According to r²SCAN, against HSE06's band edges, an Ag dopant on a Be site in ordered BeTe₀.₇₅Se₀.₂₅ (No. 115) has an acceptor level above the VBM of 0.49 eV and a depth of the defect's deepest level from the nearer band edge of 0.49 eV.
According to r²SCAN, Ag2InGaO4 (P-3m1) has a 4d-projected electron count per Ag site in the occupied bands of 9.7, a mean energy of the filled silver 4d states measured from the valence band edge of -2.96 eV, a 5s-projected electron count per In site in the occupied bands of 0.5, a mean energy of the filled indium 5s states measured from the valence band edge of -5.66 eV, a 5p-projected electron count per In site in the occupied bands of 0.7 and a mean energy of the filled indium 5p states measured from the valence band edge of -4.04 eV.
At the HSE06 level, wurtzite ZnTe (P63mc) (applied [1-100]–[11-20] shear of +3.6%) shows a calculated E_gap of 2.2 eV. When ZnTe (P63mc) is measured, the band gap is 2.3 eV (nanostructure, micro-photoluminescence of single nanowires at room temperature).
At the r²SCAN level, CrY2C2 (C2/m) shows a (ρλ)_max (worst transport axis) of 56.2 ×10⁻¹⁶ Ω m².
At the r²SCAN+SOC level, W2CuLaO8 (P-1) (remark: The undoped crystal's own electrons and holes change the coefficient by 10 μV/K or more up to 10¹⁸ per cm³ at 900 K, and the second set's often at heavier doping and lower temperature too. Those values hang on the gap, and on giving electrons and holes the same relaxation time. r2SCAN usually makes a gap too narrow. HSE06 gives these bands a gap of 2.64 eV) shows an intrinsic thermopower along the most conductive direction at 900 K of -147 μV K⁻¹, a zero-doping Seebeck coefficient at 900 K in the second most conductive principal direction of 399 μV K⁻¹ and an intrinsic thermopower along the third most conductive direction at 900 K of -773 μV K⁻¹.
According to r²SCAN with HSE06 band edges, Al on Cu's site in delafossite CuAlO2 (R-3m) has an unpaired electron count at charge +2 of 0.00, an unpaired electron count at charge +1 of 1, an unpaired electron count at charge 0 of 0.00 and an unpaired electron count at charge -1 of 1.
At the r²SCAN level, IrCu2Sr3O9 (P-3m1) shows a (ρλ)_max (worst transport axis) of 970 ×10⁻¹⁶ Ω m².
At the r²SCAN+rVV10 level, GaGeCl (Cmcm) shows a hole mass along the a-axis of 0.059 m0, a hole mass parallel to the c-axis of 2.4 m0 and a hole effective mass along the b axis of 6.1 m0.
At the r²SCAN level, D1a Ni4W (T = 600 K) (remark: metallic, and in good metals electrons carry most of the heat; by r2SCAN, their part is 28 W/(m K) at 300 K; the lattice part leaves out scattering by electrons, so may be too high) shows a lattice thermal conductivity of 5.3 W/mK, a lattice thermal conductivity without isotope scattering of 5.5 W/mK, a lattice thermal conductivity at a grain size of 100 nm of 4.5 W/mK, a thermal diffusivity of the lattice of 1.5 mm²/s, an isochoric volumetric heat capacity of 3.57 MJ/(m³ K) and a C_v-weighted anharmonic phonon linewidth as % of frequency of 1.5.
According to MGGAC, Zr2S3Te (P3m1) (on the lattice of Pt2S3Te) has a density of states within about 0.2 eV of the Fermi energy of 0.152 states/eV per atom.
According to r²SCAN+rVV10, the (100) surface of Ga7BSe20 (Cm) (remark: perhaps lowered by a distortion) has a surface energy γ of 0.2 J/m^2.
At the r²SCAN level, Fe4SrSi2P2 (I4/mmm) shows a largest local moment of 2.37 μB, a spontaneous magnetization of 0.00 T, an absolute spin polarisation at the Fermi level of 0.00 % and an energy by which FM order is favored over the best competing order of -146 meV per magnetic atom.
According to r²SCAN+rVV10, the (010) surface of GeSe2 (Fdd2) (ending in Ge over Se and, on the other side, ending in Se over Se and Ge) has a surface energy averaged over both terminations of 0.41 J/m^2, an occupied surface-state energy relative to the VBM of 0.37 eV and a mean direction-averaged surface stress (tensile positive) of 0.0 N/m.
At the r²SCAN level, HfCd2BiO6 (R3) shows a Bi 6s partial density of states at the Fermi level per eV per Bi atom of 0.37, a Bi 6p partial density of states at the Fermi level per eV per Bi atom of 0.004, a Cd 4d partial density of states at the Fermi level per eV per Cd atom of 0.006, a Hf 5d partial density of states at the Fermi level per eV per Hf atom of 0.078 and an O 2p partial density of states at the Fermi level per eV per O atom of 0.16.
At the HSE06 level, Li2KRbSe2 (P4mm) shows a calculated direct band gap of 3.49 eV, a calculated band gap including spin-orbit coupling of 3.31 eV and a calculated minimum direct band gap with spin-orbit coupling of 3.36 eV.
At the r²SCAN+rVV10 level, Sn2In2Te5 (C2/m) shows a ⟨V_Bader⟩(In) of 25.4 Å3, a ⟨V_Bader⟩(Sn) of 25.8 Å3 and a ⟨V_Bader⟩(Te) of 44.2 Å3.